First-principles data

According to HSE06, Sb2Se2BrCl in P3m1 has a calculated lowest direct bandgap of 1.33 eV, a calculated Eg^SOC of 1.14 eV and a calculated SOC-corrected minimum direct gap of 1.19 eV.

At the r²SCAN+U level, CaFe3Ti4O12 in Im-3 shows a calculated lowest direct bandgap of 1.60 eV.

At the r²SCAN+rVV10 level, Tl2AgICl4 in P2/m shows a calculated lowest direct bandgap of 1.92 eV and a calculated Eg^SOC of 1.54 eV.

According to HSE06, FrCm(SO4)2 in P-3 has a calculated lowest direct bandgap of 6.87 eV and a calculated Eg^SOC of 6.23 eV.

At the revTPSS level, SrMgF4 (strontium magnesium fluoride) in P21 shows a calculated lowest direct bandgap of 7.07 eV.

At the HSE06 level, arsenopyrite-type FeAsSe shows a calculated lowest direct bandgap of 1.78 eV and a calculated Eg^SOC of 1.69 eV. In experiments on it, the band gap is 0.6 eV (arsenopyrite type, ceramic, thermal gap, from data at 600-900 K, resistivity versus temperature).

At the r²SCAN+U level, Pb8MnSi6O21 in R-3c shows a calculated lowest direct bandgap of 3.06 eV and a calculated Eg^SOC of 2.94 eV.

At the r²SCAN+rVV10 level, KTl2UCl8 in P2/m shows a calculated lowest direct bandgap of 1.17 eV and a calculated Eg^SOC of 1.05 eV.

According to HSE06, Bi4GeS7 in P-3m1 has a calculated lowest direct bandgap of 1.26 eV, a calculated Eg^SOC of 0.67 eV and a calculated SOC-corrected minimum direct gap of 0.67 eV.

At the HSE06 level, orthorhombic distrontium silicide shows a calculated lowest direct bandgap of 0.79 eV and a calculated Eg^SOC of 0.79 eV.

At the HSE06 level, K2BaMg(PO4)2 in P-3m1 shows a calculated lowest direct bandgap of 7.42 eV, a crystallographic density Dx of 3.83 g/cm^3 and an energy above the lowest-energy combination of other phases of 19 meV/atom.

At the r²SCAN+rVV10 level, SnTe (tin(II) telluride) in Pnma shows a calculated lowest direct bandgap of 0.76 eV. Experimentally, SnTe (rock salt, Fm-3m) has a band gap of 0.18 eV.

At the HSE06 level, Rb2ZrSeS2 in Cmcm shows a calculated lowest direct bandgap of 2.39 eV and a calculated Eg^SOC of 2.38 eV.

At the HSE06 level, K2Li4SbAs in Pmm2 shows a calculated lowest direct bandgap of 1.30 eV, a calculated Eg^SOC of 1.26 eV and a calculated SOC-corrected minimum direct gap of 1.26 eV.

At the HSE06 level, C5H3AgBrNO3S in C2/c shows a calculated lowest direct bandgap of 3.98 eV and a calculated Eg^SOC of 3.78 eV.

At the r²SCAN+D4 level, Ba2V2Te2O11 in P21/m shows a calculated lowest direct bandgap of 3.55 eV.